Computed values

Q: What does r²SCAN+U+rVV10 give for RbCuAuBr₆ (P1, triclinic)?
A: The calculated smallest direct gap is 1.01 eV and the calculated band-gap energy (incl. SOC) is 0.82 eV.

Q: What does hybrid DFT (HSE06) give for La₃BiO₇ (Cmcm, orthorhombic)?
A: The calculated smallest direct gap is 3.12 eV, the calculated band-gap energy (incl. SOC) is 2.85 eV and the calculated smallest direct gap including spin–orbit coupling (SOC) is 3.12 eV.

Q: What does hybrid DFT (HSE06) give for alpha-iron tetraphosphide?
A: The calculated smallest direct gap is 2.15 eV and the calculated band-gap energy (incl. SOC) is 2.04 eV.
Experiment gives FeP4 (P21/c) a band gap of 0.32 eV (monoclinic, 300 K, thermal gap, twice the resistivity activation energy, resistivity vs temperature).

Task: estimate the hybrid DFT (HSE06) result for Mg₂ZnAs₂ (I4₁/acd, tetragonal).
Answer: calculated smallest direct gap 1.60 eV

Q: What does hybrid DFT (HSE06) give for GaNpO4(OH)2 (P-1)?
A: The calculated smallest direct gap is 2.96 eV, the calculated band-gap energy (incl. SOC) is 2.70 eV and the calculated smallest direct gap including spin–orbit coupling (SOC) is 2.70 eV.

Q: What does hybrid DFT (HSE06) give for CsTl₂TmCl₆ (R3, rhombohedral) (remark: 4f levels left out)?
A: The calculated smallest direct gap is 5.40 eV.

Task: estimate the r²SCAN+rVV10 result for Bi₂SO₅ (Cc, monoclinic).
Answer: calculated smallest direct gap 1.86 eV

Q: What does hybrid DFT (HSE06) give for LiNiGeO4 (Imma)?
A: The calculated smallest direct gap is 2.43 eV.

Task: estimate the hybrid DFT (HSE06) result for Sm₃Au₃Bi₄ (I4̄3d, cubic) (remark: 4f levels left out).
Answer: calculated smallest direct gap 0.85 eV

Task: estimate the hybrid DFT (HSE06) result for Ba₃V₄O₁₃ (C2/c, monoclinic).
Answer: calculated smallest direct gap 4.62 eV and calculated band-gap energy (incl. SOC) 4.57 eV

Task: estimate the r²SCAN+rVV10 result for Bi₂Sn₃Te₆ (R3̄m, rhombohedral).
Answer: calculated smallest direct gap 0.46 eV

Task: estimate the hybrid DFT (HSE06) result for ZrVO₄ (P2/c, monoclinic).
Answer: calculated smallest direct gap 3.02 eV

Q: What does hybrid DFT (HSE06) give for TlGeF₃ (P2₁/m, monoclinic)?
A: The calculated smallest direct gap is 4.39 eV, the calculated band-gap energy (incl. SOC) is 3.97 eV and the calculated smallest direct gap including spin–orbit coupling (SOC) is 4.28 eV.

Q: What does DFT (r2SCAN) give for monoclinic lanthanum dititanate?
A: The calculated smallest direct gap is 3.33 eV.
In the lab, it shows an optical gap of 4.05 eV (from a Tauc plot, at an unstated temperature, by diffuse reflectance, on a powder).

Q: What does hybrid DFT (HSE06) give for NaLiCdBr4 (Imma)?
A: The calculated smallest direct gap is 4.11 eV and the calculated band-gap energy (incl. SOC) is 4.01 eV.

Task: estimate the hybrid DFT (HSE06) result for beta-cadmium uranate.
Answer: calculated smallest direct gap 3.90 eV

Q: What does r²SCAN+rVV10 give for Ag₄PtSe₃ (P2₁/c, monoclinic)?
A: The calculated smallest direct gap is 0.67 eV.

Q: What does DFT-LDA give for Ba₂In₂Se₅ (Pbca, orthorhombic)?
A: The calculated smallest direct gap is 1.34 eV.

Q: What does hybrid DFT (HSE06) give for FrAm(SO₄)₂ (P1̄, triclinic)?
A: The calculated smallest direct gap is 3.41 eV.

Q: What does hybrid DFT (HSE06) give for Ni₅(SeO₃)₄Br₂ (P1̄, triclinic)?
A: The calculated smallest direct gap is 4.36 eV.

Q: What does hybrid DFT (HSE06) give for Pb₅Bi₂Te₈ (P3̄m1, trigonal)?
A: The calculated smallest direct gap is 0.95 eV and the calculated band-gap energy (incl. SOC) is 0.00 eV.

Q: What does hybrid DFT (HSE06) give for SrSc₂Te₄ (Pnma, orthorhombic)?
A: The calculated smallest direct gap is 1.08 eV, the calculated band-gap energy (incl. SOC) is 0.84 eV and the calculated smallest direct gap including spin–orbit coupling (SOC) is 0.84 eV.

Q: What does r²SCAN+rVV10 give for KLaP2Se6 (P21/c)?
A: The calculated smallest direct gap is 2.40 eV.

Task: estimate the hybrid DFT (HSE06) result for ordered BeSn₀.₅Ge₀.₅As₂ (I4̄, tetragonal).
Answer: calculated smallest direct gap 1.61 eV